Within HSE06, monoclinic Cs2HgS2 (C2/m) is found to have a calculated least direct gap of 3.15 eV and a calculated band gap with spin-orbit coupling of 3.09 eV.
Within HSE06, the tetragonal ZnSnAs2 (100)/cubic GaAs (100) interface, lattice match 2 (remark: not checked against measurements) is found to have a valence offset (film less substrate) of 0.11 eV and a conduction offset (film less substrate) of -0.56 eV.
Within r2SCAN, hexagonal Mg3RhPd2In3 (P-62m) is found to have a wavelength (dip in reflectance) of 420 nm and a reflectance (dip in reflectance) of 46 %.
monoclinic C12H16N4Na (C2/c) was studied in r2SCAN+rVV10, where its elastic constant (C46) equals -5.3 GPa.
monoclinic Sr6TeSe3S2 (C2/m) was studied in r2SCAN+rVV10, where its shear modulus equals 30.6 GPa, its Young's modulus equals 75.2 GPa, its Poisson ratio equals 0.23, its density equals 4.34 g/cm³, its hydrostatic bulk modulus equals 46.4 GPa and its universal anisotropy index equals 0.67.
Within r2SCAN, tetragonal La5Ru2Sb (I4/mcm) is found to have an absorption of a small sphere in water (400 to 700 nm) of 14 μm²/μm³ and an absorption of a small sphere in water (700 to 1350 nm) of 5.1 μm²/μm³.
orthorhombic MoP2 (Cmc21) was studied in r2SCAN, where its phonon-limited resistivity at 300 K equals 40.0 μΩ cm. As measured, it has a resistivity of 25.78 μΩ cm (orthorhombic Cmc21, single crystal, 300 K, four-probe resistivity).
Within r2SCAN, PbLu2S4 (Pnma) is found to have a volume of 23.5 Å³ per atom.
wurtzite BP (+0.8% uniaxial strain along [0001]) was studied in PBEsol, where its volume equals 11.6 Å³ per atom. Measurements on unstrained BP (F-43m) find a volume of 11.68 Å³/atom (diffraction).
orthorhombic Pr4TmPb3Ge (Cmc21) was studied in r2SCAN (remark: 4f moments left out), where its magnetic moment equals 0.00 μB per atom.
triclinic BiGeS4 (P-1) was studied in r2SCAN+rVV10, where its calculated band gap equals 1.05 eV.
Within r2SCAN with HSE06 band edges, a vanadium atom occupying a Si lattice site in 10H-SiC (P3m1) (site 1c at 2/3 1/3 0.7) is found to have a zero phonon line (hole capture at charge 0) of 1.50 eV, a relaxation energy (hole capture at charge 0) of 0.28 eV, a mean phonon energy (hole capture at charge 0) of 98 meV, a lower bound on the Huang Rhys factor (hole capture at charge 0) of 2.8, a classical barrier to nonradiative capture (hole capture at charge 0) of 1.36 eV and an emission peak if radiative (hole capture at charge 0) of 1.23 eV.
BaSeO3 (P21/m) was studied in PBEsol, where its volume equals 17.0 Å³ per atom.
Within HSE06, rhombohedral RbFeF6 (R-3m) is found to have a density of 3.249 g/cm³, a mean distance to the nearest neighbour of 1.906 Å, a lattice constant a of 7.721 Å, a lattice constant c of 7.583 Å and a mean distance from the Fe site to its 6 nearest neighbours of 1.742 Å.
A La atom occupying a Ba lattice site (LaBa) in tetragonal BaSrAg2Te2F2 (P4mm) (in the growth that favours it most) was studied in r2SCAN with HSE06 band edges (remark: further charges may be stable), where its formation energy with Fermi level in mid gap equals 0.64 eV.
Within r2SCAN, orthorhombic CaNi3Se4 (Pmma) is found to have a density of 5.79 g/cm³, an energy above competing phases of 55 meV/atom and a cohesive energy of 4.06 eV/atom.